Simulation summary

PBEsol+DMFT run on Fe6Pt3PdNi2 in No. 123 finished: largest persistent d-electron local moment in the paramagnet = 2.575 μ_B, largest instantaneous d-shell magnetic moment = 2.797 μ_B
DFT-r2SCAN run on Zn3BeO4 in Pmn21, at 600 K finished: median free path ℓ of the phonons that carry heat = 49 nm, median group velocity v_g of the heat carriers = 3.1 km/s, median τ of heat-carrying phonons = 14 ps
r2SCAN+U run on Ca8ZnCo3Si8O28 in No. 81 finished: volume magnetization μ_0M = 0.057 T
DFT-r2SCAN run on Pb2NbO2(SeO3)2Cl in No. 4, small hole polaron finished: stabilisation energy of the self-trapped state = 0.62 eV, level energy relative to the VBM (E − E_VBM) = 1.69 eV, distortion energy E_dist = 1.07 eV
DFT-r2SCAN run on Ba2SrB6O12 in No. 167 finished: average Bader charge of Ba = 1.69 e, average Bader charge of Sr = 1.68 e, average Bader charge of B = 2.41 e, average Bader charge of O = -1.63 e
r2SCAN + SOC run on MoFe4Rh in No. 216 finished: μ_orb of Mo (spins ∥ a) = -0.037 μ_B, μ_orb of Fe (spins ∥ a) = 0.063 μ_B, μ_orb of Rh (spins ∥ a) = 0.063 μ_B
Boltzmann equation in r2SCAN+U run on LiMnVO4 in No. 63 (remark: without scattering by spins) finished: κ_L,max/κ_L,min at room temperature from the r²SCAN+U phonon BTE = 1.25, lattice thermal conductivity along the least conductive direction at room temperature (BTE, r2SCAN+U) = 5.57 W/(m K), directionally averaged κ_L at room temperature (BTE, r2SCAN+U) = 6.21 W/(m K), average κ_lat (r2SCAN+U, 300 K, grain size 50 nm) = 4.0 W/(m K)
DFT-PBEsol run on Cu3Au-type ZrIr3 finished: volume = 15 A^3/atom; vs measured: volume 15.29 Å³/atom (diffraction)